As1 Fe1 Ni1 in Pm, #6
functional: r²SCAN
energy above hull: 73 meV/atom
states at Fermi level: 0.29 per eV per atom
unenhanced Sommerfeld coefficient: 2.04 mJ/(mol K²)
density: 8.16 g/cm³

As2 P1 Sb1 in Pm, #6
functional: r²SCAN+rVV10
energy above hull: 88 meV/atom
cohesive energy: 3.03 eV/atom
states at Fermi level: 0.10 per eV per atom
unenhanced Sommerfeld coefficient: 0.92 mJ/(mol K²)
density: 5.27 g/cm³
formation energy with spin-orbit coupling: 0.086 eV/atom

Al4 Co3 Ni5 in P3m1, #156
functional: PBEsol+DMFT
electronic heat capacity coefficient γ: 64.85 mJ/(mol K²)

In2HfGeTe6 in P-3
functional: PET-MAD, harmonic, on a structure that the potential relaxed and DFT didn't
ratio of the lowest phonon gap's upper edge to its lower (1 if there is no gap) by a learned potential: 1.19
zero-point energy by a learned potential: 20.4 meV per atom
vibrational entropy at 298 K by a learned potential: 452 J/(mol K)

Sr4FeNbO8 in Cmmm
functional: r²SCAN+U
vibrational entropy (50 K): 28 J/(mol K)
vibrational entropy (100 K): 101 J/(mol K)
vibrational entropy (200 K): 239 J/(mol K)
vibrational entropy (298 K): 347 J/(mol K)
vibrational entropy (600 K): 567 J/(mol K)
vibrational entropy (1000 K): 739 J/(mol K)

Ca2 Hf7 O16 in R$\bar{3}$, #148
functional: r²SCAN
isochoric heat capacity (50 K): 75 J/(mol K)
isochoric heat capacity (100 K): 205 J/(mol K)
isochoric heat capacity (200 K): 385 J/(mol K)
isochoric heat capacity (298 K): 480 J/(mol K)
isochoric heat capacity (600 K): 580 J/(mol K)
isochoric heat capacity (1000 K): 608 J/(mol K)

Au2 Ce1 Ge1 Zn1 in I4mm, #107
functional: r²SCAN
energy above hull: 45 meV/atom
cohesive energy: 3.83 eV/atom
states at Fermi level: 0.41 per eV per atom
unenhanced Sommerfeld coefficient: 4.80 mJ/(mol K²)
density: 11 g/cm³
formation energy with spin-orbit coupling: -0.603 eV/atom

glassy Sn$_{22}$Ga$_{11.6}$Zn$_{2.5}$O$_{63.9}$
functional: r²SCAN+rVV10
remark: a learned potential made the glass
vibrational entropy at 300 K: 2.33 k_B per atom
zero-point energy: 69.2 meV/atom

Au1 P1 Zr3 in Cmcm, #63
functional: r²SCAN
energy above hull: 57 meV/atom
cohesive energy: 5.67 eV/atom
states at Fermi level: 0.82 per eV per atom
unenhanced Sommerfeld coefficient: 9.65 mJ/(mol K²)
density: 8.08 g/cm³
formation energy with spin-orbit coupling: -0.921 eV/atom

Mg4V2O9 in P-3c1
functional: r²SCAN
vibrational entropy (50 K): 8 J/(mol K)
vibrational entropy (100 K): 38 J/(mol K)
vibrational entropy (200 K): 134 J/(mol K)
vibrational entropy (298 K): 228 J/(mol K)
vibrational entropy (600 K): 447 J/(mol K)
vibrational entropy (1000 K): 627 J/(mol K)

Al1 La3 Ru1 in P$\bar{1}$, #2
functional: r²SCAN
energy above hull: 89 meV/atom
cohesive energy: 4.64 eV/atom
states at Fermi level: 0.60 per eV per atom
unenhanced Sommerfeld coefficient: 7.05 mJ/(mol K²)
density: 6.28 g/cm³

LaYS3 in Pnma
functional: r²SCAN+rVV10
isochoric heat capacity (50 K): 35.0 J/(mol K)
isochoric heat capacity (100 K): 74.0 J/(mol K)
isochoric heat capacity (200 K): 106.0 J/(mol K)
isochoric heat capacity (298 K): 115.5 J/(mol K)
isochoric heat capacity (600 K): 122.5 J/(mol K)
isochoric heat capacity (1000 K): 124.0 J/(mol K)

Sc2 Se3 in Immm, #71
functional: PET-OMAD-S (machine-learned potential)
lowest optical phonon at the zone centre (negative if imaginary): 68.61 cm⁻¹
mean linear thermal expansion coefficient at 300 K: 11.16 10⁻⁶/K
mean Grüneisen parameter at 300 K: 0.967
heat capacity at constant pressure at 300 K: 119.20 J/(mol K)
entropy at 298.15 K: 177.10 J/(mol K)

Ni3 P4 Pd1 Ti1 Zr2 in Pm, #6
functional: PBEsol+DMFT
electronic heat capacity coefficient γ: 6.86 mJ/(mol K²)

HfVPd6 in P4/mmm
functional: r²SCAN
energy above hull: 3 meV/atom
cohesive energy: 5.03 eV/atom
states at Fermi level: 0.29 per eV per atom
unenhanced Sommerfeld coefficient: 5.44 mJ/(mol K²)
density: 11.83 g/cm³
formation energy with spin-orbit coupling: -0.575 eV/atom

Au1 Bi1 C2 Zr4 in P$\bar{6}$m2, #187
functional: r²SCAN
energy above hull: 50 meV/atom
cohesive energy: 6.21 eV/atom
states at Fermi level: 0.63 per eV per atom
unenhanced Sommerfeld coefficient: 11.84 mJ/(mol K²)
density: 9.23 g/cm³
formation energy with spin-orbit coupling: -0.751 eV/atom

Ag6 As1 S6 Sb1 in R3, #146
functional: r²SCAN
vibrational entropy (50 K): 161 J/(mol K)
vibrational entropy (100 K): 297 J/(mol K)
vibrational entropy (200 K): 487 J/(mol K)
vibrational entropy (298 K): 613 J/(mol K)
vibrational entropy (600 K): 850 J/(mol K)
vibrational entropy (1000 K): 1026 J/(mol K)

Ca1 Hf1 Mg14 in P$\bar{6}$m2, #187
functional: r²SCAN
energy above hull: 88 meV/atom
cohesive energy: 1.96 eV/atom
states at Fermi level: 0.51 per eV per atom
unenhanced Sommerfeld coefficient: 19.2 mJ/(mol K²)
density: 2.47 g/cm³
formation energy with spin-orbit coupling: 0.062 eV/atom

Al3 Co1 Pd2(110) surface in P4/mmm, #123, 4.1 Å film
functional: PBEsol+DMFT
electronic heat capacity coefficient γ: 22.278 mJ/(mol K²)

Al1 Mn3 Te6 in Pm, #6
functional: r²SCAN+rVV10
vibrational entropy (50 K): 79 J/(mol K)
vibrational entropy (100 K): 185 J/(mol K)
vibrational entropy (200 K): 330 J/(mol K)
vibrational entropy (298 K): 423 J/(mol K)
vibrational entropy (600 K): 594 J/(mol K)
vibrational entropy (1000 K): 720 J/(mol K)

cassiterite (SnO$_2$)
functional: PET-OMAD-S (machine-learned potential)
entropy at 298.15 K: 57.00 J/(mol K)
observed: standard entropy 49 J/(mol K) (tetragonal, 298.15 K)

Al4 Mg1 Ni1 in Pmma, #51
functional: r²SCAN
energy above hull: 0.0 meV/atom
cohesive energy: 3.74 eV/atom
states at Fermi level: 0.28 per eV per atom
unenhanced Sommerfeld coefficient: 3.90 mJ/(mol K²)
density: 3.27 g/cm³

Ba1 Sb3 in C2/m, #12
functional: r²SCAN+rVV10
energy above hull: 0.0 meV/atom
cohesive energy: 3.35 eV/atom
states at Fermi level: 0.12 per eV per atom
unenhanced Sommerfeld coefficient: 1.16 mJ/(mol K²)
density: 6.00 g/cm³
formation energy with spin-orbit coupling: -0.697 eV/atom

Ba2 Mn3 O8 Y1 in P4/mmm, #123
functional: r²SCAN+U
energy above hull: 9 meV/atom
states at Fermi level: 0.11 per eV per atom
unenhanced Sommerfeld coefficient: 3.6 mJ/(mol K²)
density: 6.10 g/cm³

WC-type VN
functional: r²SCAN
mean linear thermal expansion coefficient at 300 K: 4.557 10⁻⁶/K
mean Grüneisen parameter at 300 K: 1.512
heat capacity at constant pressure at 300 K: 33.04 J/(mol K)
entropy at 298.15 K: 20.74 J/(mol K)
observed: VN (Fm-3m): heat capacity 9.08 cal/(mol K) (298.15 K, low-temperature calorimetry), standard entropy 37.28 J/(mol K) (298 K, low-temperature calorimetry); VN (fcc, Fm-3m): linear thermal expansion coefficient 8.1 10⁻⁶/K

glassy Al$_{24.8}$Mg$_{6.9}$B$_{5.7}$Si$_{3.3}$O$_{59.3}$
functional: r²SCAN+rVV10
remark: a learned potential made the glass
vibrational entropy at 300 K: 1.62 k_B per atom
zero-point energy: 95.7 meV/atom

O7 V2 Y2 in C2/m, #12
functional: PBEsol+DMFT
electronic heat capacity coefficient γ: 173.9 mJ/(mol K²)

double perovskite NaCa$_2$IO$_6$
functional: r²SCAN
isochoric heat capacity (50 K): 27 J/(mol K)
isochoric heat capacity (100 K): 79 J/(mol K)
isochoric heat capacity (200 K): 152 J/(mol K)
isochoric heat capacity (298 K): 191 J/(mol K)
isochoric heat capacity (600 K): 231 J/(mol K)
isochoric heat capacity (1000 K): 242 J/(mol K)

Au1 Cu2 Ti2 Zn2 in R$\bar{3}$m, #166
functional: r²SCAN
energy above hull: 84 meV/atom
cohesive energy: 3.56 eV/atom
states at Fermi level: 0.33 per eV per atom
unenhanced Sommerfeld coefficient: 5.39 mJ/(mol K²)
density: 9.16 g/cm³
formation energy with spin-orbit coupling: -0.207 eV/atom

Al1 Fe4 Ga1 Ti2 in P4/mmm, #123
functional: r²SCAN
energy above hull: 88 meV/atom
cohesive energy: 4.53 eV/atom
states at Fermi level: 0.61 per eV per atom
unenhanced Sommerfeld coefficient: 11.60 mJ/(mol K²)
density: 6.98 g/cm³

BaIrRhO6 in P312, at 4 GPa
functional: PBEsol+DMFT
electronic heat capacity coefficient γ: 8.586 mJ/(mol K²)

glassy Ti$_{16.3}$Nb$_{10.4}$La$_{5.9}$O$_{67.4}$
functional: r²SCAN+rVV10
remark: a learned potential made the glass
vibrational entropy at 300 K: 2.32 k_B per atom
zero-point energy: 70.6 meV/atom